Computed values

When MgWO4 (P2/c) is measured, the band gap is 4.95 eV (77 K, excitation threshold of thermally stimulated luminescence) and the density is 6.89 g/cm³. Within HSE06, magnesium tungsten oxide in #216 is found to have a theoretical least direct gap of 6.65 eV, a density of 2.89 g/cm³ and an energy above competing phases of 15 meV/atom.
Within HSE06, BaIn2Br4 in #59 is found to have a theoretical least direct gap of 2.27 eV.
sodium hexathiohypodiphosphate in #12 was studied in HSE06, where its theoretical least direct gap equals 4.20 eV.
YScCCl2 in #160 was studied in HSE06, where its theoretical least direct gap equals 1.88 eV.
CsNbN2 in #122 was studied in HSE06, where its theoretical least direct gap equals 2.70 eV.
actinium oxybromide in #129 was studied in HSE06, where its theoretical least direct gap equals 5.35 eV.
Within HSE06, Lu(NO2)Cl2 in #2 is found to have a theoretical least direct gap of 4.36 eV.
Within HSE06, cobalt phosphoselenide in #198 is found to have a theoretical least direct gap of 2.06 eV.
Within HSE06, SnCl2F2 in Immm is found to have a theoretical least direct gap of 3.40 eV.
Within HSE06, MgHfF6 in #225 is found to have a theoretical least direct gap of 9.71 eV and a density of 4.14 g/cm³.
silicon(IV) selenide in #33 was studied in HSE06, where its theoretical least direct gap equals 3.16 eV.
Li2CrO4 in I-42d was studied in PBE, where its theoretical least direct gap equals 2.58 eV.
Measurements on MnMoO4 (C2/m) find a density of 4.05 g/cm³. Within HSE06, manganese(II) molybdate in #88 is found to have a theoretical least direct gap of 3.65 eV and a density of 5.15 g/cm³.
When CsNiCl3 (P63/mmc) is measured, the optical gap is 3.51 eV (powder, diffuse reflectance). Within HSE06, CsNiCl3 in P63/mmc is found to have a theoretical least direct gap of 4.53 eV and a density of 3.54 g/cm³.
Within PBE, Dy2O2BrCl in #129 (remark: 4f levels left out) is found to have a theoretical least direct gap of 4.60 eV.
Within r²SCAN+U, ferrous titanate in #1 is found to have a theoretical least direct gap of 1.12 eV.